Simulation summary

1. rhombohedral BeZnSe2 in R3m, rhombohedral, (0001)-plane biaxial strain: +1.5%: PET-MAD-S 1.6 (machine-learned potential) volume 20.4 Å³/atom
2. rocksalt barium telluride: GGA-PBE calculated energy band gap 1.56 eV
3. rhombohedral CdS2O6 in R-3, rhombohedral: r²SCANh calculated smallest direct gap 5.42 eV, density ρ 3.48 g/cm^3, decomposition energy (negative if stable) 41 meV per atom
4. hexagonal SrAgP in P-62m, hexagonal: r²SCAN magnetic moment per atom 0.00 μB/atom
5. monoclinic AgScS2 in C2, monoclinic: r²SCAN, of the electrons alone, at long wavelengths refractive index 2.845, n_max − n_min 0.156
6. tetragonal Sr5CaN2Bi2 in I4/mmm, tetragonal: PET-OMAD-S (machine-learned potential) B0 49 GPa
7. cristobalite-type boron arsenate: GW (G₀W₀@PBEsol) calculated direct gap Eg,dir 8.150 eV
8. cubic rubidium in Im-3m, cubic, (001)-plane biaxial strain: +0.8%: r²SCAN near-Fermi-level density of states (DOS, window half-width ≈ 0.2 eV) 0.825 states/eV per atom, mean Fermi speed 8.181 10⁵ m/s, orientationally averaged unscreened plasma frequency 3.814 eV, in-plane Drude plasma frequency 3.818 eV, c-axis unscreened plasma energy 3.808 eV, direction-averaged ρλ 26.54 10⁻¹⁶ Ω m²; vs experimental value: unstrained Rb (Im-3m): plasma energy 3.65 eV (from optical plasma edge, core polarisation neglected)
9. Pt3TeS2Se3, free-standing 2D crystal, under an in-plane biaxial strain of -1%: WC calculated direct gap Eg,dir 1.449 eV
10. orthorhombic WReB in Ima2, orthorhombic: r²SCAN volume 11.9 Å³/atom
11. monoclinic CuAuSnTe3 in Cc, monoclinic: HSE magnetic moment per atom 0.00 μB/atom
12. cubic CaPb3Te4 in Pm-3m, cubic: r²SCAN formation enthalpy -0.85 eV/atom
13. Al4P3N in R3m: PET-MAD-S 1.6 (machine-learned potential) (remark: without LO-TO splitting) highest optical phonon frequency at Γ 704 cm-1
14. β-BaZn2As2 in I4/mmm, tetragonal: r²SCAN volume 23.0 Å³/atom; vs experimental value: BaZn2As2 (Pnma): volume 23.19 Å³/atom (diffraction)
15. gamma titanium aluminide: PBEsol, at 300 K with vibrations V(300 K) from PBEsol including phonons 15.95 Å³/atom
16. trigonal Ti3Pt3ZnSb2 in P3m1, trigonal: r²SCAN incompressibility 146 GPa, modulus of rigidity (G) 53 GPa, Young's modulus 142 GPa
17. tetragonal LiScHfO4 in I-4m2, tetragonal: HSE magnetic moment per atom 0.00 μB/atom
18. tetragonal Sr2ZnAs2 in I4/mmm, tetragonal: GGA-PBEsol lowest q = 0 optical phonon frequency ν_opt (minus sign if imaginary) 34.08 cm-1
19. tetragonal Ag4VO4 in I-4, tetragonal: r²SCAN+rVV10 integrated solar absorptance A_sol of an optically flat surface 76 %, plasmonic quality factor −ε1/ε2 at 633 nm 0.00, R(633 nm) 20 %, polarised reflectance contrast ΔR at 633 nm 9 points
20. B2 ZrPd: GGA-PBEsol (remark: doubtful: the cell is unstable against strain in DFT) second-order elastic constant C11 143.8 GPa, second-order elastic constant C12 159.3 GPa, second-order elastic constant C44 37.38 GPa
21. hexagonal LaCl3 in P63/m, -3% biaxial strain in the (0001) plane: PET-OMat-S (machine-learned potential) volume 26.4 Å³/atom
22. monoclinic Mn2CrVTe4 in C2/c, monoclinic: r²SCAN density ρ 6.27 g/cm^3, E_coh per atom 3.47 eV/atom, total DOS at the Fermi energy 0.13 per eV per atom
23. tetragonal GeSiO4(001) in P-421m, tetragonal, 16.7 Å thin film: HSE06@PBE calculated direct gap Eg,dir 2.866 eV
24. orthorhombic Sr2MgP2 in Pnma, orthorhombic: HSE calculated smallest direct gap 1.92 eV